First-principles data

When Nd$_3$WO$_6$(BO$_3$) (No. 173) is calculated with DFT-HSE06 (remark: 4f moments left out), the net magnetization is 0.00 μB per atom.
We ran DFT-r2SCAN on BaCaZn$_3$ (No. 63) and found that its R(450 nm) is 61 %, its R(550 nm) is 71 %, its R(633 nm) is 75 % and its R(650 nm) is 75 %.
When LuHS (No. 187) is calculated with DFT-r2SCAN, the density of states effective mass for electrons is 0.32 m_e, the effective density of states at the conduction band edge at 300 K is 4.4e+18 cm^-3, the energy separation between the two lowest conduction bands is 2.23 eV, the m$_h$* is 0.23 m_e, the hole density-of-states effective mass is 0.30 m_e and the valence band effective density of states N$_v$ at 300 K is 4e+18 cm^-3.
We ran DFT-r2SCAN on Cd$_2$OS (No. 156) and found that its rigidity modulus is 14.9 GPa, its Young modulus is 41.9 GPa, its Poisson's ratio (μ) is 0.41, its theoretical density is 5.53 g/cm^3, its bulk modulus under hydrostatic loading is 74.7 GPa and its universal anisotropy is 1.3.
When the (10$\bar{1}$1) surface of potassium hexachlorocadmate (K$_4$CdCl$_6$) (No. 167) (outermost layer Cl, subsurface 2 K, from the bulk band edges) is calculated with DFT-HSE06, the surface ionization potential (IP) is 6.80 eV.
When the (102) surface of AgCu$_3$In$_4$Te$_8$ (No. 1) (outermost layer 2 Te, subsurface AgCuIn$_2$, from the bulk band edges) is calculated with DFT-HSE06, the conduction band minimum below the vacuum level is 4.22 eV.
When Cu$_5$Cr$_2$O$_{10}$ (No. 2) is calculated with r2SCAN+DMFT at 600 K, the percentage of magnetic-ion-derived states at the poorer edge of the DMFT gap E$_g$, reported as 0 if E$_g$ is zero or set by a wide band is 0.00 %.
We ran r2SCAN+rVV10 on In$_2$CdF$_4$ (No. 139) and found that its bulk modulus K is 45 GPa.
When Mg on Al's site in La3ZnAlS7 (P63) is calculated with r2SCAN with HSE06 band edges, the no. of unpaired e⁻ (charge +1) is 0.00, the no. of unpaired e⁻ (charge 0) is 1 and the no. of unpaired e⁻ (charge -1) is 0.00.
We ran DFT-r2SCAN on VCrMnIr (No. 216) and found that its magnitude of the V spin magnetic moment with spin-orbit coupling is 1.31 μ_B, its magnitude of the Cr spin magnetic moment with spin-orbit coupling is 2.32 μ_B, its magnitude of the Mn spin magnetic moment with spin-orbit coupling is 3.67 μ_B, its magnitude of the Ir spin magnetic moment with spin-orbit coupling is 0.18 μ_B and its total spin mag. moment incl. SO coupling is 2.91 μB per formula unit.
When cubic ThGe(100) on a hexagonal PtSb(10$\bar{1}$0) substrate is calculated with r2SCAN+rVV10, the work of separation is 1.50 J/m², the shortest film–substrate distance is 2.62 Å and the work function of ThGe minus that of PtSb is -0.868 eV.
We ran DFT-r2SCAN on Th$_2$Se$_5$ (No. 60) and found that its energy above the convex hull is 0.0 meV atom⁻¹, its crystal binding energy relative to isolated atoms is 5.28 eV per atom, its theoretical density is 8.24 g/cm^3 and its formation energy with SOC is -1.771 eV per atom. When ThSe2.5 (alloy, tetragonal) is measured, the density is 8.34 g/cm³ (X-ray).
When Ca$_2$Zn$_7$F$_{18}$ (No. 2) is calculated with DFT-r2SCAN, the nearest-neighbour Zn–F distance is 1.93 Å and the nearest-neighbour Ca–F distance is 2.31 Å.
We ran DFT-PBEsol on Ca2AuCu3 (Cm) and found that its lowest q = 0 optical phonon frequency ν$_{opt}$ (minus sign if imaginary) is 80.99 cm^-1, its electron-phonon coupling constant λ is 0.192 and its electron mean free path at 300 K is 16.90 nm.
We ran DFT-HSE06 on β-Mn2V2O7 (C2/m) (-2.4% biaxial strain in the (001) plane) and found that its V/N is 12.5 Å³ per atom. As measured, unstrained Mn2V2O7 (C2/m) has a volume of 12.85 Å³/atom (diffraction).
When barium tritelluride (BaTe$_3$) (No. 113) is calculated with DFT-r2SCAN (remark: doubtful), the orientationally averaged electronic relative permittivity ε$_r$,∞ is 10.40 and the direction-averaged n(0) is 3.225.
We ran DFT-PBEsol on BeCuAlSe$_3$ (No. 8) (remark: doubtful) and found that its total (electronic + ionic) dielectric constant is 9.5.
When InAl$_4$P$_5$ (No. 160) ((0001) in-plane biaxial strain of +1%) is calculated with DFT-PBEsol, the lowest q = 0 optical phonon frequency ν$_{opt}$ (minus sign if imaginary) is 51.66 cm^-1, the average lattice thermal conductivity at 300 K is 30.68 W/(m·K), the lattice thermal conductivity perpendicular to the c axis at 300 K is 39.81 W/(m·K) and the mean κ$_{lat}$ of the monoisotopic crystal at T = 300 K is 30.72 W/(m·K).
When Mn$_2$OsSi (No. 47) is calculated with PET-OMat-S (machine-learned potential), the lowest q = 0 optical phonon frequency ν$_{opt}$ (minus sign if imaginary) is 106.6 cm^-1.
When O on As's site in Ti2Rh2SbAs (Pm) (site 1a at 0.25 0 0.24) is calculated with DFT-HSE06, the (-1/-2) level relative to the valence band maximum is 0.78 eV, the (-1/-2) level's depth below the conduction band minimum is 0.72 eV, the (-2/-3) level relative to the valence band maximum is 1.15 eV and the (-2/-3) level's depth below the conduction band minimum is 0.35 eV.
We ran r2SCAN+U on AgCuZnF6 (C2/c) and found that its energy above the convex hull is 29 meV atom⁻¹ and its theoretical density is 5.09 g/cm^3.
When As-site Si in NH$_4$ScAs$_2$O$_7$ (No. 14) (Wyckoff 4e, x = 0.13, y = 0.59, z = 0.83) is calculated with r2SCAN with HSE06 band edges (remark: The perfect crystal gains by a distortion that a defect or a carrier set off in another calculation, so it is probably unstable at 0 K, and these numbers are for the undistorted form), the no. of unpaired e⁻ (charge +1) is 0.00, the no. of unpaired e⁻ (charge 0) is 1 and the no. of unpaired e⁻ (charge -1) is 0.00.
We ran r2SCAN+U on NaNiIrF$_6$ (No. 163) and found that its site-resolved magnetic moment (Ni) is 1.75 μ_B and its site-resolved magnetic moment (F) is 0.03 μ_B.
We ran DFT-r2SCAN on Ni$_5$SnGe (No. 123) and found that its imaginary part of the interband dielectric function at 0.5 eV is 42, its imaginary part of the interband dielectric function at 0.75 eV is 101, its imaginary part of the interband dielectric function at 1 eV is 66, its imaginary part of the interband dielectric function at 1.25 eV is 47, its imaginary part of the interband dielectric function at 1.5 eV is 32 and its imaginary part of the interband dielectric function at 2 eV is 17.
When Na$_3$Th(CO$_3$)$_4$ (No. 155) is calculated with DFT-r2SCAN, the density of states effective mass for electrons is 22 m_e, the effective density of states at the conduction band edge at 300 K is 2.5e+21 cm^-3, the E(next same-spin CB) − E(lowest CB) is 3.51 eV, the E$_{CBM}$(opposite spin) − E$_{CBM}$ is 3.58 eV, the m$_h$* is 25 m_e and the hole density-of-states effective mass is 17 m_e.
When GeS (P63mc) is calculated with r2SCAN+rVV10, the m$_e$* in the ab plane is 0.37 m_e and the electron effective mass along the c axis is 0.43 m_e.
We ran DFT-r2SCAN on V$_8$Sn (No. 139) (remark: metallic, and in good metals electrons carry most of the heat) and found that its ratio of bulk to shear moduli (K/G) is 2.56, its longitudinal elastic wave velocity (v$_l$) is 6.03 km s⁻¹, its shear-wave speed c$_s$ is 3.05 km s⁻¹, its v$_m$ is 3.42 km s⁻¹, its Θ$_D$ is 420 K and its κ$_{ph}$,min is 1.1 W/(m·K).
When Sc2Sb2Se3Te3 (Imm2) is calculated with DFT-PBEsol, the V/N is 26.4 Å³ per atom.
We ran r2SCAN+rVV10 on TcIBr3 (Cc) and found that its density of states effective mass for electrons is 7.0 m_e, its effective density of states at the conduction band edge at 300 K is 4.6e+20 cm^-3, its E(next same-spin CB) − E(lowest CB) is 0.00 eV, its m$_h$* is 5.2 m_e, its hole density-of-states effective mass is 6.9 m_e and its valence band effective density of states N$_v$ at 300 K is 4.5e+20 cm^-3.
We ran r2SCAN with HSE06 band edges on an O vacancy in Bi$_{14}$O$_{16}$(SeO$_4$)$_5$ (No. 5) (on the 4c site with fractional coordinates (0.23, 0.22, 0.31)) (remark: further charges may be stable) and found that its no. of unpaired e⁻ (charge +2) is 0.00, its no. of unpaired e⁻ (charge +1) is 1 and its no. of unpaired e⁻ (charge 0) is 0.00.
We ran r2SCAN+rVV10 on protactinium pentabromide (PaBr$_5$) (No. 14) and found that its average Bader charge of Pa is 2.42 e and its average Bader charge of Br is -0.48 e.
When InGaO$_3$ (No. 148) (at a temperature of 600 K) is calculated with DFT-r2SCAN, the cubic anharmonic force as a percentage of the harmonic force at classical thermal displacements is 20, the percentage contribution of four-phonon processes to the scattering of heat-carrying phonons is 9 and the wave-like tunneling share of κ$_L$ in percent is 11.